{"formula": "TeP2O6F2", "sg": "P-3", "case": "+2% isotropic strain within the (0001) plane", "xc": "r²SCAN+rVV10", "calculated smallest valence-to-conduction band gap at the same k-point [eV]": 4.110}
{"formula": "GeF3", "sg": "P42/mcm", "xc": "r2SCAN meta-GGA", "mean atomic volume [Å3/atom]": 12.0}
{"formula": "MnZnPr2O6", "sg": "C2/m", "xc": "r²SCAN+U", "size of the Mn NMR quadrupolar coupling CQ [MHz]": 4.53, "highest NQR transition frequency for Mn [MHz]": 1.27}
{"formula": "ThAsSe", "sg": "P4/nmm", "xc": "r2SCAN meta-GGA", "unscreened Drude plasma frequency ħω_p [eV]": 4.95, "lowest principal unscreened plasma frequency [eV]": 1.16, "energy of the lowest-lying plasmon [eV]": 17.34, "solar absorptance αs (opaque) [%]": 53, "luminous transmittance T_lum for a 10 nm thin film [%]": 61, "width of the energy range where the principal components of Re ε differ in sign [eV]": 1.10}
{"formula": "Nb2TaS6", "sg": "C2/m", "xc": "r²SCAN+rVV10", "area-normalized exfoliation energy [meV Å⁻²]": 21.9, "per-atom exfoliation energy [meV/atom]": 72, "exfoliation energy for a more favorable stacking order [meV Å⁻²]": 24.3, "density of states D(EF) of the free-standing layer [per eV per atom]": 0.41, "monolayer WF [eV]": 5.52}
{"formula": "NaNCO", "sg": "R3m", "case": "external pressure of 12 GPa", "xc": "DFT-LDA", "mean atomic volume [Å3/atom]": 10.4, "experiment": "NaNCO (R3m) at ambient pressure: volume 13.93 Å³/atom (diffraction)"}
{"formula": "Ni2NbZr3 (210)", "sg": "Fd-3m", "case": "non-spin-polarized", "xc": "r2SCAN meta-GGA", "surface energy σ [J/m2]": 2.14}
{"formula": "CaCr2O4", "sg": "Pnma", "xc": "r²SCAN+U", "average QTAIM charge of Ca [e]": 1.56, "average QTAIM charge of Cr [e]": 1.84, "average QTAIM charge of O [e]": -1.31}
{"formula": "amorphous 27Bi2O3–8.1Ta2O5–64.9TeO2 (mol%)", "xc": "r²SCAN+rVV10", "remark": "a learned potential made the glass; this method failed its lab check; its conductivities tend to be low", "Allen–Feldman thermal conductivity κAF at 300 K [W/m·K]": 0.503, "heat diffusivity at 300 K [mm²/s]": 0.243}
{"formula": "Cs4SBrF", "sg": "P21/m", "xc": "r²SCAN+rVV10 shifted to the HSE06 gap", "calculated offset of the absorption onset above the band gap [eV]": 0.18, "photon energy at which the direct absorption coefficient reaches 10 μm⁻¹ [eV]": 3.76, "direct optical absorption coefficient α at λ = 589 nm [per μm]": 0.00, "ideal solar cell efficiency for a 0.5 μm thick absorber with direct absorption only [%]": 5.4}
{"formula": "Ra2AmSnO6", "sg": "Fm-3m", "xc": "r2SCAN meta-GGA", "average electron effective mass [mₑ]": 1.40}
{"formula": "SnPt2Pd4", "sg": "C2/m", "xc": "r2SCAN meta-GGA", "ρλ along the worst axis [×10⁻¹⁶ Ω m²]": 18.8}
{"formula": "V3Mo2Au", "sg": "P4/mmm", "xc": "r2SCAN meta-GGA", "calculated Eg^SOC [eV]": 0.00}
{"formula": "BaNiGe3", "sg": "I4mm", "xc": "r2SCAN meta-GGA", "interband contribution to ε2 at 0.5 eV": 43, "interband contribution to ε2 at 0.75 eV": 38, "interband contribution to ε2 at 1 eV": 28, "interband contribution to ε2 at 1.25 eV": 17, "interband contribution to ε2 at 1.5 eV": 17, "interband contribution to ε2 at 2 eV": 21}
{"formula": "MgSrSi", "sg": "Pnma", "case": "interstitial H atom, at the chemical potential limit most favorable to the defect", "xc": "r²SCAN with HSE06 band edges", "remark": "further charges may be stable", "defect formation enthalpy with the Fermi energy at midgap [eV]": 0.77}
{"formula": "KSb2PO12S2", "sg": "P-1", "case": "hole transport", "xc": "r²SCAN + SOC", "remark": "The holes are so heavy that they may hop rather than move in bands, which the calculation assumes", "Seebeck coefficient (1e+18 cm⁻³ doping, 300 K) [uV/K]": 716, "Seebeck coefficient (1e+19 cm⁻³ doping, 300 K) [uV/K]": 518, "Seebeck coefficient (1e+20 cm⁻³ doping, 300 K) [uV/K]": 319, "Seebeck coefficient (1e+21 cm⁻³ doping, 300 K) [uV/K]": 118}
{"formula": "GeB2O4", "sg": "R-3", "xc": "HSE06 hybrid DFT", "calculated VBM–CBM gap [eV]": 4.40}
{"formula": "NiScP2", "sg": "P4/nmm", "xc": "r2SCAN meta-GGA", "N_3d(EF) of Sc in states/(eV·Sc atom)": 0.54, "N_3d(EF) of Ni in states/(eV·Ni atom)": 1.09, "N_3p(EF) of P in states/(eV·P atom)": 0.36}
{"formula": "Mn2CaP2", "sg": "I4/mmm", "case": "(001)-plane biaxial strain: +1%, cell clamped out of plane", "xc": "PBEsol+DMFT", "largest local d moment surviving at long times in the paramagnet [μB]": 1.007, "maximum instantaneous local moment of a d shell [μB]": 2.119, "quasiparticle mass renormalisation": 2.356}
{"formula": "ReK3H6", "sg": "Fm-3m", "xc": "r2SCAN meta-GGA", "calculated Eg^dir [eV]": 0.52, "calculated Eg^SOC [eV]": 0.10}
{"formula": "RuZn3", "sg": "I4/mmm", "case": "(101) surface, ending in Zn over Zn, Zn and Ru and, on the other side, ending in Zn over Zn and Ru", "xc": "r2SCAN meta-GGA", "surface energy averaged over both terminations [J/m2]": 1.76, "mean tensile surface stress τ (in-plane average) [N/m]": 1.8}
{"formula": "RbLaO2", "sg": "R-3m", "xc": "DFT (PBEsol)", "remark": "without LO-TO splitting", "ω_max(Γ) [1/cm]": 412}
{"formula": "Zn2HgCdS4", "sg": "P-42m", "xc": "DFT-LDA", "mean atomic volume [Å3/atom]": 21.4}
{"formula": "NbTl2OCl5", "sg": "I4mm", "xc": "r²SCAN+rVV10", "convex hull distance ΔE_hull [meV/atom]": 29, "cohesive energy Ec [eV atom⁻¹]": 3.96, "calculated density [g/cm³]": 5.07, "E_form (SOC) [eV atom⁻¹]": -1.591}
{"formula": "Co4TeO8", "sg": "P-1", "xc": "r²SCAN+U shifted to the HSE06 gap", "long-wavelength index of refraction": 2.16, "high-frequency dielectric constant": 4.66, "refractive index at 589 nm": 2.35, "birefringence in the long-wavelength limit": 0.364, "optical anisotropy Δn (589 nm)": 0.559, "photon energy at which the direct absorption coefficient reaches 1 μm⁻¹ [eV]": 2.41}
{"formula": "PdCuSr2O4", "sg": "P4/mmm", "xc": "r²SCAN+U", "mean Bader atomic volume of strontium [Å^3]": 15.5, "mean Bader atomic volume of copper [Å^3]": 11.8, "mean Bader atomic volume of palladium [Å^3]": 16.5, "mean Bader atomic volume of oxygen [Å^3]": 12.4}
{"formula": "NaLi2CuBr4", "sg": "I-42m", "case": "Cu on Li's site, in equilibrium with the phases into which the crystal would decompose", "xc": "r²SCAN+rVV10 with HSE06 band edges", "defect formation enthalpy with the Fermi energy at midgap [eV]": 0.11}
{"formula": "Sc2SbTe", "sg": "P63/mmc", "xc": "r²SCAN+rVV10", "size of the Sb NMR quadrupolar coupling CQ [MHz]": 39.9, "highest NQR transition frequency for Sb [MHz]": 12.0, "main component Vzz of the EFG tensor at Te [×10²¹ V/m²]": -0.76, "η of the EFG at Te": 0.00}
{"formula": "Cu4Pt4Ni", "sg": "I4/mmm", "xc": "r2SCAN meta-GGA", "formation energy from the elements [eV atom⁻¹]": -0.10}
{"formula": "AgPN2 (301)", "sg": "I-42d", "xc": "r2SCAN meta-GGA", "remark": "may be polar", "surface energy σ [J/m2]": 1.71}
{"formula": "Ir2CrTi", "sg": "I4/mmm", "case": "double counting: fixed, bands: r2scan, kelvin: 600", "xc": "r²SCAN+DMFT at 600 K with a fixed double counting", "relative DMFT spectral weight of the magnetic ions at the poorer gap edge (taken as 0 for no gap or a gap set by a wide band) [%]": 0.00}
{"formula": "WTaGe2", "sg": "Pm", "xc": "WC", "calculated VBM–CBM gap [eV]": 0.00}